* RbBiTi2O6 [Amm2]: r2SCAN with spin-orbit coupling r²SCAN band gap including spin–orbit coupling 3.22 eV
* half-Heusler TiIrSb [F-43m]: r2SCAN with spin-orbit coupling r²SCAN band gap including spin–orbit coupling 0.94 eV; vs measured: optical gap 2.4 eV (diffuse reflectance)